HfCuSiP (P4/nmm); r2SCAN; closest Cu–P contact distance: 2.41 angstrom; smallest silicon–silicon separation d_min: 2.51 angstrom; closest Hf–P contact distance: 2.68 angstrom
Pm-3m Ca3PN(110) on Pbcn AlTaO4(010); r2SCAN+rVV10; interface separation energy: 1.55 J m-2; smallest cross-interface atomic separation: 1.87 angstrom; interface dipole potential step ΔV: -1.73 eV
monoclinic HfO2, sulfur–yttrium complex (SO–YHf); r2SCAN (remark: S_O–Y_Hf(+7) may not be converged; a level of S_O–Y_Hf may be missing); metastable ε(7+/6+) − E_v: 0.33 eV
Cu2ZrTeS2 (C2/m), negative charge carriers (e⁻); HSE06+SOC; thermopower at 600 K for a doping level of 1e+18 cm⁻³: -540 μV K⁻¹; thermopower at 600 K for a doping level of 1e+19 cm⁻³: -368 μV K⁻¹; thermopower at 600 K for a doping level of 1e+20 cm⁻³: -182 μV K⁻¹; thermopower at 600 K for a doping level of 1e+21 cm⁻³: -35 μV K⁻¹
cubic antiperovskite Mn3AgN; BEEF-vdW (remark: not the ground state); V/N: 13 Å³ per atom; vs observed: volume 12.99 Å³/atom (diffraction)
TaSbO5 (Cc); a calculation of effective masses (r2SCAN on HSE06's structure, without spin-orbit coupling); VB1–VB2 splitting at the VBM: 0.41 eV
rock-salt HfC (Fm-3m), +1.5% uniaxial strain along [110]; PET-OMat-S (machine-learned potential); lowest q = 0 optical phonon frequency ν_opt (minus sign if imaginary): 346.2 1/cm
LaSn (Cmcm), (001) facet, 11.0 Å thick film; HSE06; electron work function: 3.2 eV
Zr2CBi (R-3m); r2SCAN; unscreened Drude plasma frequency ħω_p: 5.46 eV; smallest eigenvalue of the unscreened plasma frequency tensor: 3.00 eV; position of the lowest plasmon resonance: 16.99 eV; solar absorptance α_s (opaque): 41 %; VLT (10 nm film): 25 %; spectral extent of optical hyperbolicity: 0.00 eV
MnNiPd2 (P4/mmm); r2SCAN; wavelength of the dip in reflectivity: 660 nm; R_min at the reflectivity dip: 52 %
Ag2(BF4)F2 (Pm); r2SCANh; V/N: 16 Å³ per atom
Si, Fe migration by the interstitial mechanism, diamond-cubic, charge +1, unpaired electrons: 3; RPA+ on HSE06's orbitals (remark: The lowest form's or the saddle's largest moves, in the smaller cell and then in HSE06, add up to over 0.8 Å, so HSE06's value is less sure); three-dimensional diffusion barrier: 0.64 eV
NiPd (Cmcm); r2SCAN; CIE L*: 85; color coordinate a*: 0.00; CIE b*: 2; CIELAB chroma C*: 2
NiP3/InAs (110) interface; r2SCAN; interface energy per unit area: 0.92 J m-2
Ca2HfO4 (Pbca); r2SCAN; root-mean-square displacement of Ca along one axis at 0 K: 0.047 angstrom; root-mean-square displacement of Hf along one axis at 0 K: 0.028 angstrom; root-mean-square displacement of O along one axis at 0 K: 0.058 angstrom
PbSeO4 (P21/c), at 300 K; r2SCAN; ω at 50% κ_ph accumulation (100 nm grains): 38 1/cm; ω at 90% κ_ph accumulation (100 nm grains): 402 1/cm
BaMgZnGa2 (I-4m2); r2SCAN; density of states N(E) averaged over approximately E_F ± 0.4 eV: 0.448 states/eV per atom
BiCuSe (Pmn21); r2SCAN; density: 8.66 g cm⁻³; formation energy with respect to competing phases: 116 meV atom⁻¹; cohesive energy E_c: 3.02 eV per atom; total DOS at the Fermi energy: 0.28 per eV per atom
SbSeS5 (P1); r2SCAN+rVV10; V/N: 28 Å³ per atom
CaSn (Cmcm); r2SCAN; Drude plasma frequency: 2.92 eV; rms Fermi velocity ⟨v_F²⟩^(1/2): 4.95 ×10⁵ m/s; product of electrical resistivity ρ and carrier mean free path λ: 31.7 ×10⁻¹⁶ Ω m²; ħω_p,min: 2.31 eV; maximum plasma frequency: 3.23 eV; figure of merit ρλ along the optimal transport axis: 25.0 ×10⁻¹⁶ Ω m²
Ba2Fe2O5 (Ama2); r2SCAN; maximum altermagnetic splitting ΔE_max: 0.14 eV; average altermagnetic spin splitting: 0.021 eV; energy gain of the most stable altermagnetic configuration over the lowest non-altermagnetic one: 47.0 meV per magnetic atom
Na2LiGaF6 (P21/c); r2SCAN; zz component of the Na electric-field-gradient tensor in its principal axis system: -0.57 ×10²¹ V/m²; asymmetry parameter of the electric field gradient at Na: 0.26; absolute value of the nuclear quadrupole coupling constant of sodium: 1.44 MHz; highest zero-field quadrupole resonance frequency of the Na nuclei: 0.726 MHz; zz component of the Li electric-field-gradient tensor in its principal axis system: 0.016 ×10²¹ V/m²; asymmetry parameter of the electric field gradient at Li: 0.84
orthorhombic CaAg (111) on a wurtzite-derived Mg2PN3 (100) substrate; r2SCAN+rVV10 (remark: this method failed a lab check: work of separation); interface separation energy: 1.12 J m-2
CsPO2F2 (Pnma); HSE06; high-frequency dielectric constant ε_∞: 2.06; RI: 1.44; Δn: 0.044; electronic zero-frequency reflectivity R(0): 0.032; electronic polarisability: 7.16 Å³ per formula unit